Simulation summary

With r2SCAN+rVV10, we obtain for UCr2Rb2S6 in C2/m a net magnetization of 0.73 μB/atom.
Calculations on PaHSeBr in R3m with r2SCAN+rVV10 yield a saturation magnetization of 0.13 T and a spin polarization at EF of 100 %.
Calculations on Zr3Ru4Al in R-3m with r²SCAN yield a rigidity modulus of 92.9 GPa, a tensile modulus of 241 GPa, a Poisson's ratio ν of 0.30, a density ρ of 8.96 g/cm^3, a modulus of hydrostatic compression of 200 GPa and an AU of 0.20.
Calculations on HgNa2GeTe4 in I-4 with r²SCAN yield a density ρ of 4.74 g/cm^3, a signed distance to the hull of all other phases (positive above) of 48 meV/atom and an E_coh of 2.45 eV per atom.
Calculations on TaSc5 in Amm2 with r²SCAN yield a resistivity–mean free path product along the worst axis of 34.1 ×10⁻¹⁶ Ω m² and a spin polarisation of the current of -3 %.
Experimentally, BiFeO3 (perovskite, R3c) has an ordered moment of 3.7 μB (for Fe, neutron diffraction). Experimentally, BiFeO3 (rhombohedral R3c) has a saturation magnetisation of 0.0149 T (film, 298 K, weak ferromagnetism, maximum field 30 kOe, substrate contribution subtracted, magnetic hysteresis loop). With r²SCAN, we obtain for bismuth iron oxide (BiFeO3) in Cc a maximum local moment m_max of 3.73 Bohr magnetons, a saturation magnetization of 0.00 T and an energy of the lowest non-ferromagnetic order relative to the ferromagnetic state of -208.5 meV per magnetic atom.
With r²SCAN, we obtain for the (010) Cu2LaF6 surface in C2/m (thickness t = 8.1 Å) an E_vac − E_VBM of 4.89 eV.
With r²SCAN, we obtain for NiTi2Ge2 in C2/m an EFG tensor eigenvalue Vzz for Ni of 1.80 ×10²¹ V/m², an EFG asymmetry parameter η at the Ni site of 0.40, a Ni quadrupolar coupling magnitude of 7.05 MHz and a highest pure quadrupole resonance frequency of nickel of 3.61 MHz.
Calculations on InScSe3 in P21/m with MGGAC yield a harmonic average of the effective mass of holes over crystal directions of 0.577 m_0.
Calculations on the (001) BiAs3S6 surface in P21/m (S termination above As, S and As, from the bulk band edges) with r2SCAN+rVV10 yield a surface EA of 4.48 eV.
With r²SCAN, we obtain for Y2Pd3Si2 in C2/m an Y 4d PDOS at EF (states/eV/Y atom) of 0.69, a Pd 4d PDOS at EF (states/eV/Pd atom) of 0.20 and a Si 3p PDOS at EF (states/eV/Si atom) of 0.46.
With r2SCAN+rVV10, we obtain for PtCa3Ba in I4mm a formation energy from the elements of -0.45 eV per atom.
Calculations on AlInAgSe4 in I-4 with r2SCAN+rVV10 yield a plasma energy ħω_p of 1.91 eV, a root-mean-square Fermi velocity of 1.98 ×10⁵ m/s, a product of resistivity and mean free path of 29.1 ×10⁻¹⁶ Ω m², an ωp,min of 1.88 eV, a highest plasma frequency ωp in any direction of 1.98 eV and a ρ × λ (best axis) of 27.0 ×10⁻¹⁶ Ω m².
Calculations on GaCo35Y11CeB24 in Amm2 with r²SCAN yield an atomic volume of 10.8 Å^3/atom.
Experimentally, AlAsO4 (P3121) has a volume of 13.68 Å³/atom (diffraction). Calculations on aluminum orthoarsenate (AlAsO4) in F-43m with r²SCAN yield an atomic volume of 19.9 Å^3/atom.
With r2SCAN+rVV10, we obtain for the (10-11) surface of Bi2In2Te5 in P-3m1 (ending in Te over Te, Bi, In and Te) a mean of the two principal surface stresses (tension positive) of 0.2 N/m.